Computed values

[r²SCAN] BaCu4Ge4 in I4/m, no spin: calculated band gap = 0.0 eV
[r²SCAN] Bi₃CoO₁₃Ru₃ in Cm, #8: largest atomic moment = 1.20 μB, magnetisation = 0.09 T, size of the spin polarisation at Fermi level = 13 %, lead of parallel spins over the best other order = -108 meV per magnetic atom
[r2SCAN+rVV10] Ga2SnTeSe2 in P3m1: volume = 29 Å³/atom
[r²SCAN] La₂Mn₂O₃S₂ in I4/mmm, #139: formation energy = -2.6 eV/atom
[r2SCAN with spin-orbit coupling] Ag3TeCl in R3: Rashba coefficient of the valence edge in r2SCAN = 0.27 eV Å, valley splitting of the valence edge in r2SCAN = 0.000 meV
[GGA-PBEsol] antifluorite Li₂Te: volume = 22 Å³/atom [lab value: volume = 22.93 Å³/atom (diffraction)]
[r²SCAN] O₆PbSrTaTl in R3, #146: magnetic moment = 0.0 μB/atom
[PET-OMAD-S (machine-learned potential)] C₂SiW in P6₃mc, #186: shear modulus (Hill average) = 77.20 GPa, Young's modulus (Hill average) = 207.8 GPa, elastic constant C11 = 338.8 GPa, elastic constant C12 = 149.2 GPa, elastic constant C13 = 153.5 GPa, elastic constant C33 = 453.4 GPa